Task: estimate the r2SCAN+D4 result for magnesium gallate [Cmcm, orthorhombic].
Answer: static dielectric constant ε0 26.4
As measured, MgGa2O4 (spinel, Fd-3m) has a static permittivity of 11.7.

Q: What does r2SCAN+U give for K₅PuO₅ [C2/c, monoclinic]?
A: The minimum Pu–O interatomic distance is 2.07 Å and the minimum K–O interatomic distance is 2.60 Å.

Q: What does DFT-HSE06 give for the Ni interstitial (Niᵢ) in 2H-tungsten diselenide (remark: further charges may be stable)?
A: The FWHM at 300 K of the luminescence from electron capture by a centre of charge +1 is 0.22 eV.

Q: What does DFT-r2SCAN give for TaW5Mo4 [P4/mmm]?
A: The elastic modulus c11 is 509 GPa, the elastic modulus c12 is 182 GPa, the elastic modulus c13 is 182 GPa, the elastic modulus c33 is 502 GPa, the elastic modulus c44 is 122 GPa and the elastic modulus c66 is 122 GPa.

Task: estimate the DFT-r2SCAN result for Bi₃(TeO₆)(BO₃) [P6₃, hexagonal].
Answer: effective LO phonon energy ħω_LO 52 meV

Task: estimate the DFT-PBEsol result for the (100) surface of MgMnGe [P4/nmm] (3.8 Å film).
Answer: near-Fermi-level density of states (DOS, window half-width ≈ 0.2 eV) 0.740 states/eV per atom, spin polarisation in the vicinity of the Fermi level -19.70 % and max. atomic spin moment ms 2.833 μ_B

Q: What does DFT-r2SCAN give for ScHfZn₃ [Cmcm, orthorhombic]?
A: The zz component of the Sc electric-field-gradient tensor in its principal axis system is -2.17 ×10²¹ V/m², the η of the EFG at Sc is 0.12, the unsigned quadrupole coupling constant (QCC) of Sc is 11.5 MHz, the max. NQR freq. (Sc) is 2.47 MHz, the zz component of the Hf electric-field-gradient tensor in its principal axis system is -21.8 ×10²¹ V/m² and the η of the EFG at Hf is 0.22.

Task: estimate the r2SCAN+rVV10 result for K₂PdAs₂ [Cmcm, orthorhombic].
Answer: magnetic moment 0.00 Bohr magnetons per atom

Q: What does r2SCAN+rVV10 give for C₂H₅BrN₆PbS [P2₁/c, monoclinic]?
A: The cell volume per atom is 12.6 A^3/atom.
Measurements on C2H5BrN6PbS (P21/c) find a volume of 12.84 Å³/atom (293 K, diffraction).

Task: estimate the DFT-r2SCAN result for Ca₆In₂ON [Fm-3m, cubic].
Answer: zz component of the Ca electric-field-gradient tensor in its principal axis system -5.70 ×10²¹ V/m², η of the EFG at Ca 0.00, unsigned quadrupole coupling constant (QCC) of Ca 5.62 MHz, max. NQR freq. (Ca) 1.20 MHz, zz component of the In electric-field-gradient tensor in its principal axis system 0.00 ×10²¹ V/m² and zz component of the O electric-field-gradient tensor in its principal axis system 0.00 ×10²¹ V/m²

Q: What does DD-r2SCANH give for Li₂CaMgAl₂N₄ [Pc, monoclinic]?
A: The minimum direct energy gap less the fundamental gap with the dielectric-dependent hybrid DD-r²SCANH is 0.04 eV.

Task: estimate the r2SCAN+U result for MnCrTi3(PO4)6 [P1].
Answer: elastic modulus c45 -2.6 GPa, elastic modulus c46 5.9 GPa and elastic modulus c56 12.9 GPa

Q: What does r2SCAN+rVV10 give for MgGeO3 [P21/m]?
A: The elastic modulus c46 is 13.4 GPa.

Q: What does r2SCAN with HSE06 band edges give for interstitial H in Ti2SnO6 [P-31m] (in the growth that favours it most)?
A: The formation energy at the VBM for charge state +1 is -2.58 eV and the formation energy at the VBM for charge state 0 is 0.89 eV.

Task: estimate the OFR2 result for AlMnPd₆ [P4/mmm, tetragonal].
Answer: formation enthalpy -0.43 eV per atom

Task: estimate the DFT-r2SCAN result for Li₂SrBe₄O₆ [P4/ncc, tetragonal].
Answer: convex hull distance ΔE_hull 0.0 meV/atom, cohesive energy Ec 5.62 eV per atom and theoretical density 3.41 g/cm3

Q: What does r2SCAN with HSE06 band edges give for a vanadium atom occupying a Sc lattice site in ordered Sc₀.₂₅Ga₀.₇₅N [Cm, monoclinic] (remark: further charges may be stable)?
A: The PL FWHM (300 K, hole capture, initial charge +1) is 0.53 eV.

Task: estimate the DFT-r2SCAN result for Sr2NiSn8 [P4/mmm].
Answer: minimum Ni–Sn interatomic distance 2.80 Å, shortest Sn–Sn distance 2.94 Å and minimum Sr–Sn interatomic distance 3.36 Å

Task: estimate the r2SCAN + SOC result for electron transport in PbBi₄Te₇ [P-3m1, trigonal] (remark: The undoped crystal's own electrons and holes change the coefficient by 10 μV/K or more up to 10¹⁹ per cm³ at 300 K, up to 10¹⁹ at 600 K and up to 10²⁰ at 900 K, and the second set's often at heavier doping and lower temperature too. Those values, of which some even have their sign reversed, hang on the gap, and on giving electrons and holes the same relaxation time. r2SCAN usually makes a gap too narrow. HSE06 gives these bands a gap of 0.07 eV).
Answer: Seebeck coefficient at 600 K and a carrier concentration of 1e+20 cm⁻³ -91 μV K⁻¹

Q: What does a photodiode's simulation (drift-diffusion, with HSE06's gap and AMSET on r2SCAN's bands) give for Ba₂PbO₃ [P2₁/c, monoclinic] (wavelength: 355, thickness: 2000, diameter: 50, bias: 3, gap: HSE06, bands: semilocal)?
A: The bandwidth (BW) as a photodiode is 0.48 GHz, the quantum efficiency under 355 nm illumination is 76 %, the product of 3 dB bandwidth and QE is 0.36 GHz and the saturation photocurrent density is 199.6 A/cm².

Q: What does DFT-r2SCAN give for K₃BiPu₂O₉ [Cm, monoclinic]?
A: The cell volume per atom is 16.3 A^3/atom.

Task: estimate the r2SCAN+rVV10 result for Ca₂AgBiSe₄ [P2/m, monoclinic].
Answer: B/G ratio 2.08, longitudinal wave velocity 4.06 km s⁻¹, speed of sound (transverse waves) 2.20 km s⁻¹, average speed of sound 2.45 km s⁻¹, ΘD 248 K and minimum lattice thermal conductivity 0.54 W m-1 K-1

Q: What does DFT-r2SCAN give for LaPt₃Ge [Cmcm, orthorhombic]?
A: The elastic modulus c11 is 194 GPa, the elastic modulus c12 is 153 GPa, the elastic modulus c13 is 124 GPa, the elastic modulus c22 is 199 GPa, the elastic modulus c23 is 111 GPa and the elastic modulus c33 is 239 GPa.

Q: What does DFT-r2SCAN give for RhIr [R-3m]?
A: The magnetic moment is 0.00 Bohr magnetons per atom.

Task: estimate the DFT-r2SCAN result for Ca₂Pt₃AuAl₄ [P-4m2, tetragonal].
Answer: cell volume per atom 19.1 A^3/atom

Q: What does DFT-r2SCAN give for Nb₄Mo [I4/m, tetragonal] ((001) in-plane biaxial strain of +1%)?
A: The strain perpendicular to the (001) plane is -0.998 %.

Q: What does r2SCAN+rVV10 and r2SCAN give for Au₂O(SeO₃)₂ [Pba2, orthorhombic]?
A: The longitudinal piezoelectric e constant maximised over direction is 0.45 C m⁻², the maximum longitudinal piezoelectric strain coefficient is 11.3 pC/N, the highest piezoelectric d constant for shear deformation is 18.2 pC/N, the magnitude of the piezoelectric charge constant under hydrostatic pressure is 8.3 pC/N, the max. longitudinal piezo voltage constant g is 262 mV m/N and the largest squared electromechanical coupling coefficient for thickness vibration is 9.8 %.

Q: What does r2SCAN + SOC give for mobile holes (h⁺) in Ba₃AlP₃ [Cmce, orthorhombic] (remark: The undoped crystal's own electrons and holes change the coefficient by 10 μV/K or more up to 10¹⁸ per cm³ at 900 K, and the second set's often at heavier doping and lower temperature too. Those values hang on the gap, and on giving electrons and holes the same relaxation time. r2SCAN usually makes a gap too narrow. HSE06 gives these bands a gap of 1.31 eV)?
A: The peak τ-scaled power factor σS²/τ at 300 K is 10 ×10¹⁰ W/(m K² s), the peak τ-scaled power factor σS²/τ at 600 K is 20 ×10¹⁰ W/(m K² s) and the peak τ-scaled power factor σS²/τ at 900 K is 25 ×10¹⁰ W/(m K² s).

Q: What does DFT-r2SCAN give for YAgIn₃ [I4mm, tetragonal]?
A: The compression modulus is 69 GPa.

Task: estimate the r2SCAN+rVV10 result for CsGaS₃ [P2₁/c, monoclinic] (for T = 300 K).
Answer: intragranular κ_lat along the a axis (grain size 100 nm) 0.40 W m-1 K-1, b-axis lattice thermal conductivity of a single 100 nm grain 0.40 W m-1 K-1 and intragranular κ_lat along the c axis (grain size 100 nm) 0.76 W m-1 K-1

Task: estimate the DFT-r2SCAN result for Ti3Al2 [R-3m].
Answer: 3d-projected local density of states at the Fermi level per eV per titanium atom 0.72 and 3p-projected local density of states at the Fermi level per eV per aluminum atom 0.13

Q: What does DFT-r2SCAN give for Bi₄TaO₈Cl [P4/mmm, tetragonal]?
A: The electron eff. mass (ab plane) is 0.30 mₑ and the c-axis electron effective mass is 0.41 mₑ.